Simulation summary

K2CdSb(SH)S3 (011) surface (P-1, triclinic), K-terminated, with SH and S beneath by r2SCAN+rVV10 → γ_surf 0.34 J m-2
V3Mn (Cmcm, orthorhombic) by r2SCAN → Mn-site Vzz 1.98 ×10²¹ V/m², η of the EFG at Mn 0.73, magnitude of the Mn quadrupole coupling constant 15.8 MHz, Mn NQR frequency ν_NQR (highest line) 4.38 MHz
Sr4Fe4O11 (021) surface (Cmmm, orthorhombic), Sr4O4-terminated, with O beneath, from the bulk band edges by r2SCAN+U → conduction band minimum below the vacuum level 2.59 eV
C17H15BrO2S (P-1, triclinic) by r2SCAN+rVV10 → calculated band gap Eg 2.90 eV
FeRh3Ir12 (P4/mmm, tetragonal) by r2SCAN → density of states at the Fermi level 0.90 per eV per atom
CdGaAlTeS3 (P1, triclinic) by r2SCAN+rVV10 → E_above_hull 51 meV/atom, cohesive energy per atom 3.68 eV per atom, crystal density 4.13 g/cm³, formation enthalpy with spin-orbit coupling -0.844 eV per atom
La6InSn (P4/mmm, tetragonal) by r2SCAN → stiffness matrix element C11 63.2 GPa, stiffness matrix element C12 26.8 GPa, stiffness matrix element C13 26.9 GPa, stiffness matrix element C33 63.6 GPa, stiffness matrix element C44 29.7 GPa, stiffness matrix element C66 29.1 GPa
R-3m GeSb2Te4(0001) on Fm-3m Na2Se(111) by r2SCAN+rVV10 with HSE06 band edges → valence band offset (GeSb2Te4 relative to Na2Se) 0.514 eV, conduction band offset (GeSb2Te4 relative to Na2Se) -2.21 eV
C9H14Br4 (P-1, triclinic) by r2SCAN+rVV10 → me* (4° from [100]) 2.9 m0, conduction-band effective mass at 20° from the normal to the (001) plane 3.4 m0, electron effective mass at 22° from the normal to the ac plane 13 m0
Cu4Au2Ga (Cmmm, orthorhombic) by r2SCAN → Fermi-level DOS projected onto Cu 3d orbitals (per eV per Cu atom) 0.13, Fermi-level DOS projected onto Au 5d orbitals (per eV per Au atom) 0.12, Fermi-level DOS projected onto Ga 4s orbitals (per eV per Ga atom) 0.073, Fermi-level DOS projected onto Ga 4p orbitals (per eV per Ga atom) 0.68
Ba2Ir2Sn2N (C2/m, monoclinic) by r2SCAN → absorptive part of the interband relative permittivity at 3 eV 8.5, absorptive part of the interband relative permittivity at 5 eV 5.6
NpPt3 (P6_3/mmc, hexagonal), 237Np Mössbauer spectrum by r2SCAN → average isomer shift relative to NpAl2 -21 mm/s
Ba3AlN3 (P6_3/m, hexagonal) by r2SCAN → cell volume per atom 23.2 Å³ per atom
Zr5TaRh6 (C2/m, monoclinic) by r2SCAN → cell volume per atom 17.8 Å³ per atom
Sr2Zn3GaSn4 (P-4m2, tetragonal) by r2SCAN → Sr-site Vzz 1.27 ×10²¹ V/m², η of the EFG at Sr 0.41, magnitude of the Sr quadrupole coupling constant 9.39 MHz, Sr NQR frequency ν_NQR (highest line) 1.54 MHz, Ga-site Vzz -4.84 ×10²¹ V/m², η of the EFG at Ga 0.00
orthorhombic SnS (100) on top of cubic HfPdSn (110) by r2SCAN+rVV10 with HSE06 band edges → valence band offset (SnS relative to HfPdSn) -0.36 eV
Ti3Ir2Zn2 (Cmmm, orthorhombic) by r2SCAN → stiffness matrix element C11 265 GPa, stiffness matrix element C12 132 GPa, stiffness matrix element C13 142 GPa, stiffness matrix element C22 298 GPa, stiffness matrix element C23 71.6 GPa, stiffness matrix element C33 280 GPa
potassium ytterbium selenide (KYbSe2) (R-3m, rhombohedral) by HSE06 → maximum absolute site-projected moment within Yb spheres 0.96 μB; vs measured: ordered moment 0.58 μB (single crystal, for Yb, nuclear Schottky anomaly in zero-field heat capacity)
BaLaNiNbO6 (P1, triclinic) by r2SCAN+U → ΔHf -3.01 eV per atom
Ni3Zn2Ga (P-3m1, trigonal) by r2SCAN → unscreened free-carrier plasma energy ħω_p 6.60 eV, smallest eigenvalue of the unscreened plasma frequency tensor 6.51 eV, lowest plasmon energy ħω_pl 14.32 eV, plasmonic figure of merit −ε′/ε″ at 633 nm 0.45, solar absorptance of an opaque sample 37 %, luminous transmittance of a 10 nm thick film 40 %
LiZnIn2Br5 (Cmc2_1, orthorhombic) by r2SCAN+rVV10 → ΔHf -1.03 eV per atom
BaMg2O3 (Immm) by PBEsol → lowest optical phonon frequency at Γ (imaginary shown as negative) 103.1 1/cm, direction-averaged optical dielectric constant 3.874, static refractive index n(0) averaged over directions 1.968
Ni6CuAgGa4 (I4/mmm), +2% biaxial strain in the (100) plane by HSE06 → cell volume per atom 12.5 Å³ per atom
monoclinic Al2O3 (100) with an orthorhombic PtGe (001) overlayer by r2SCAN+rVV10 (remark: this method failed a lab check: work of separation) → work of interfacial separation 0.361 J m-2
Sr2Pt2Al (P21/c) by r2SCAN → crystal density 8.23 g/cm³, ΔE vs. competing phases 8 meV/atom, cohesive energy per atom 4.67 eV per atom, DOS at the Fermi level 0.42 per eV per atom
FeRhNbO6 (P42nm) by r2SCAN+U shifted to the HSE06 gap → calculated absorption onset relative to the band gap 0.20 eV, threshold energy for direct absorption of 10 per micrometer 1.59 eV, direct absorption coefficient at 589 nm 29 per μm, limiting efficiency of a 0.5-micrometre-thick solar cell based on the direct absorption spectrum 26.3 %
ZnGe2O5 (P-1, triclinic) by PBEsol → ΔHf -1.67 eV per atom
CaMg8Al4 (I4/mmm, tetragonal) by r2SCAN → ρ × λ (worst axis) 20.2 ×10⁻¹⁶ Ω m²
CuMo3O10·H2O (Pnma, orthorhombic) by r2SCAN → electron DOS effective mass 7.0 m0, 300 K effective density of conduction-band states NC 4.7e+20 cm⁻³, energy difference from the first conduction band to the next with the same spin 0.00 eV, valence-band hole effective mass 2.6 m0, hole DOS mass mdh 5.2 m0, valence band effective density of states Nv at 300 K 3e+20 cm⁻³
Al4PAsSb2 (Cm), +3% uniaxial strain along [001] by GW (G0W0@r2SCAN) → calculated direct band gap 1.737 eV
botallackite (dicopper chloride trihydroxide), (20-1) facet, terminated by 2 O, with H beneath by r2SCAN+rVV10 → calculated surface electronic gap 1.05 eV
CaEu(OH)2Cl2 (P3m1, trigonal) by r2SCAN → E_above_hull 9 meV/atom, cohesive energy per atom 4.46 eV per atom, crystal density 3.65 g/cm³